First-principles data

In experiments on AgCNO (P21/m), the formation enthalpy is -95.4 kJ/mol (compiled standard thermodynamic table). At the rev-vdW-DF2 level, monoclinic AgCNO [P21/m] shows a formation energy per atom of -0.3 eV per atom.
According to r2SCAN, tetragonal Al2TiV [P4/mmm] has a Drude plasma frequency of 3.50 eV, an RMS Fermi velocity of 4.04 ×10⁵ m/s, a figure of merit ρ0λ of 17.3 ×10⁻¹⁶ Ω m², an ωp,min of 3.29 eV, a highest plasma frequency ωp in any direction of 3.90 eV and a ρλ product along the best axis of 16.8 ×10⁻¹⁶ Ω m².
According to MACE-MPA-0 (machine-learned potential), cadmium-site vanadium (site 4 of 4) in monoclinic Cd4HgSeTe4 [Cm] (1 out of 12) has a substitution energy of 1.5 eV.
According to r2SCAN, hexagonal Al13Pt9Sr4 [P-6m2] has an Im ε_inter at ħω = 3 eV of 6.4 and an Im ε_inter at ħω = 5 eV of 6.2.
According to HSE06, the strontium–titanium complex (SrHf–TiHf) in m-hafnium oxide has a M_tot (q = -2) of 0 μB and a M_tot (q = -3) of 1 μB.
According to r2SCAN+rVV10, monoclinic Ag3Br7Ru [Cm] has a total magnetic moment per atom of 0.2 μB per atom.
At the r2SCAN level, cubic CaPb6Pu [Fm-3m] shows a mean atomic volume of 29 Å³ per atom.
At the r2SCAN level, tetragonal Al4AuPt [P4/mmm] shows a Pt 5d projected DOS at the Fermi level (states/eV per Pt atom) of 0.16, an Au 5d projected DOS at the Fermi level (states/eV per Au atom) of 0.065 and an Al 3p projected DOS at the Fermi level (states/eV per Al atom) of 0.36.
According to r2SCAN with HSE06 band edges, S on P's site in MgP2 [P43212] (site 8b at 0.02 0.02 0.63, in the growth that favours it most) has a midgap formation energy of 2.03 eV.
At the r2SCAN level, rhombohedral Al2Cu4HfZn [R-3m] shows an Im ε_inter at ħω = 0.5 eV of 45, an Im ε_inter at ħω = 0.75 eV of 36, an Im ε_inter at ħω = 1 eV of 30, an Im ε_inter at ħω = 1.25 eV of 29, an Im ε_inter at ħω = 1.5 eV of 25 and an Im ε_inter at ħω = 2 eV of 17.
At the r2SCAN+rVV10 level, monoclinic Ge2STe3Y6 [C2/m] shows a shear modulus of 46.2 GPa, an E of 114 GPa, a negative ratio of transverse to axial strain of 0.23, a calculated density of 5.72 g/cm^3, a bulk modulus (K) of 71.7 GPa and a universal elastic anisotropy index of 0.87.
At the r2SCAN shifted to the HSE06 gap level, Ba4Ti11O26 [P1] shows a long-wavelength refractive index of 2.14, an electronic dielectric constant of 4.57, an index of refraction at 589 nm of 2.20, a Δn(λ → ∞) of 0.066, a Δn(589 nm) of 0.072 and an Abbe no. of 24.